First-principles data

crystal & space group & system & functional & workfunction [eV] & experimental value \\
\hline
Rh2As & Fm-3m & (100) surface & DFT (r2SCAN) & 4.80 & - \\
Er$_{6}$CoTe$_{2}$ (031) & Amm2 & terminated by 2 Er over 2 Te & r2SCAN+rVV10 & 2.86 & - \\
CuNi$_3$Ti$_2$(11-20) slab & P-3m1 & t$_{film}$ = 4.1 Å & TASK & 3.87 & - \\
C$_7$Cr$_9$N$_2$(332) slab & Immm & - & DFT (r2SCAN) & 4.35 & - \\
LaIrO4 & P21/c & (001) surface, 11.1 Å film & DFT-PBEsol & 4.27 & - \\
Sc6GeTe5 & C2/m & (131) surface, ending in Sc over Sc4GeTe5 & DFT (r2SCAN) & 3.43 & - \\
Au$_3$GeSr(001) slab & P4/nmm & top layer Au, then 2 Sr & DFT (r2SCAN) & 3.68 & - \\
Ba$_6$NiPd(10-10) slab & P-31c & top layer Ba$_4$Pd, then Ba$_4$Ni$_2$ & DFT (r2SCAN) & 2.34 & - \\
Pt4Si & Cmmm & (010) surface & DFT (LDA) & 5.92 & - \\
2H-tantalum disulfide & P6$_3$/mmc & isolated sheet, 1-layer-thick film & DFT (r2SCAN) & 6.05 & TaS2 (P63/mmc): work function = 5.6 eV \\
Fe$_3$GeZr$_2$(10-12) slab & P6$_3$/mmc & - & DFT (r2SCAN) & 3.42 & - \\
1T-niobium disulfide(0001) slab & P-3m1 & - & r2SCAN+rVV10 & 5.49 & - \\